Calculated properties

(001) monoclinic Mg2V4O9 surface (C2/c), Mg termination above 3 O; r²SCAN; work function 2.92 eV
orthorhombic Lu3B5O12 (Pmna), B-site Be (BeB), Wyckoff position 8i (0.2, 0.47, 0.85); r2SCAN with HSE06 band edges (remark: further charges may be stable); emission width at 300 K (electron capture at charge 0) 0.80 eV
tetragonal Li2CaPaSe4 (I-4m2); r²SCAN; mean Bader charge (Li) 0.91 e; mean Bader charge (Ca) 1.49 e; mean Bader charge (Pa) 2.12 e; mean Bader charge (Se) -1.36 e
SrPdCd2 (Cmcm); r²SCAN; vibrational free energy (50 K) 16 meV/atom; vibrational free energy (100 K) 9 meV/atom; vibrational free energy (200 K) -22 meV/atom; vibrational free energy (298 K) -64 meV/atom; vibrational free energy (600 K) -239 meV/atom; vibrational free energy (1000 K) -531 meV/atom
orthorhombic Cs3CuCl4 (Pmn2_1); r2SCAN+rVV10; energy above hull 104 meV/atom; cohesive energy 3.29 eV/atom; density 3.10 g/cm³
tetragonal Np2Rh2In (P4/mbm); r²SCAN; bulk modulus 105 GPa
Ba3NpP2N6 (P-3m1); r²SCAN; largest spin moment within a sphere 1.47 μB
trigonal Cs2AgRhCl6 (P-3m1); HSE (remark: doubtful: it includes the strain energy of another functional's geometry); formation energy -1.35 eV/atom
trigonal TiSi5C6 (P3m1); r²SCAN; lowest optical phonon at the zone centre (negative if imaginary) 94.14 cm⁻¹; mean lattice thermal conductivity at 300 K 143.3 W/(m K); lattice thermal conductivity across the c axis at 300 K 194.1 W/(m K); mean lattice thermal conductivity at 300 K with a single isotope of each element 162.2 W/(m K)
RbEr2Cu3Se5 (Cmcm); r²SCAN; electron density of states mass 0.69 m_e; effective density of conduction states at 300 K 1.5e+19 per cm³; distance to the next conduction band 0.00 eV; hole mass 0.70 m_e; hole density of states mass 0.92 m_e; effective density of valence states at 300 K 2.2e+19 per cm³
tetragonal LiCe2AgO2Te2 (P-4m2); r²SCAN; mean Bader basin volume (Li) 3.8 Å³; mean Bader basin volume (Ag) 23.6 Å³; mean Bader basin volume (Ce) 19.7 Å³; mean Bader basin volume (O) 13.5 Å³; mean Bader basin volume (Te) 39.3 Å³
orthorhombic TaPdSi (Pnma); GGA-PBEsol; bulk modulus 224 GPa
triclinic Ca3Mn2Ir2O12 (P1); r2SCAN+U; states at the Fermi level 0.17 per eV per atom
tetragonal La2Ni4AlSn3 (P-4m2); r²SCAN; interband ε2 (0.5 eV) 66; interband ε2 (0.75 eV) 29; interband ε2 (1 eV) 21; interband ε2 (1.25 eV) 16; interband ε2 (1.5 eV) 15; interband ε2 (2 eV) 13
triclinic HfPd4Au5 (P-1); r²SCAN; resistivity times mean free path along worst axis 22.7 ×10⁻¹⁶ Ω m²
monoclinic YAg3PdO4 (C2/c); r²SCAN; density 7.79 g/cm³; energy above competing phases 169 meV/atom; cohesive energy 4.30 eV/atom
ZnSn(Sb0.75P0.25)2 (I-42d), random substitutional alloy; r2SCAN+rVV10; mixing energy 28.3 meV/atom; interaction parameter 0.302 eV per shared site; density 5.54 g/cm³; volume above Vegard's law -0.2 %
cubic Fe3Ir (Fm-3m); r2SCAN + spin-orbit coupling; spin magnetisation 2.19 T
trigonal sodium hexachloromolybdate(III) (Na3MoCl6) (P-31c); r2SCAN+U+rVV10; effective density of valence states at 300 K 6.7e+20 per cm³; distance to the next valence band of its spin 0.00 eV; distance to the valence top of the other spin 1.01 eV
Zr2Sb (I4/mmm); DFT-LDA; density of states within about 0.4 eV of the Fermi level 0.719 states/eV per atom
triclinic Na2C6O4Br2·4H2O (P-1); r2SCAN + spin-orbit coupling; undoped carriers of each sign (900 K) 7.9e+16 per cm³
BaZnF4 (Cmc21); a hybrid's calculation of manganese's light (HSE06 ΔSCF on r2SCAN+U's structure, scaled to measurement) (remark: relaxed in a higher quartet, so perhaps too high); energy of Mn²⁺'s emission 2.076 eV
LaZnSbO (P4/nmm), O on Sb's site; HSE (remark: further charges may be stable); transition level above valence band (+1/-1) 0.16 eV; transition level below conduction band (+1/-1) 0.42 eV
amorphous AlMgCaSiON (20.8 at.% Al, 9.3 at.% Mg, 8.8 at.% Ca, 5.3 at.% Si, 47.4 at.% O and 8.4 at.% N); r2SCAN with HSE06's shift (remark: a learned potential made the glass); calculated Tauc gap 4.419 eV; refractive index at 633 nm 1.727
tetragonal V5Se4 (I4/m); PET-MAD-S 1.6 (machine-learned potential); volume 15.9 Å³/atom
rhombohedral barium hexafluorotitanate (BaTiF6) (R-3); r²SCAN; distance to the next valence band 0.00 eV
orthorhombic Sr6Ca3Ir (Cmcm); r²SCAN; resistivity times mean free path along worst axis 39.2 ×10⁻¹⁶ Ω m²
monolayer GaS stacked on monolayer SbI3; r2SCAN+rVV10 with HSE06 band edges; electron barrier from the lower sheet into the upper 0.510 eV
Sc2TiPd9 (P4/mmm); r²SCAN; shear modulus 72.3 GPa; Young's modulus 190 GPa; Poisson ratio 0.31; density 9.87 g/cm³; hydrostatic bulk modulus 170 GPa; universal anisotropy index 0.77
La8SiSb5 (I-4), neutral La vacancy (3-fold site), 28-atom cell; HSE03; density of states within about 0.4 eV of the Fermi level 0.715 states/eV per atom
tetragonal ZrTiAuIn (P4mm); r²SCAN; electrons per atom (filled shells, In 5s) 1.1; band centre from the Fermi level (filled shells, In 5s) -6.20 eV; electrons per atom (filled shells, In 5p) 2.4; band centre from the Fermi level (filled shells, In 5p) -2.97 eV
B0.875Al0.125N (P6_3/mmc), random substitutional alloy; HSE (remark: The cell didn't keep the structure that is given, since its atoms moved up to 1.1 Å from their sites, so its values are those of a distorted form); calculated band gap with spin-orbit coupling 4.97 eV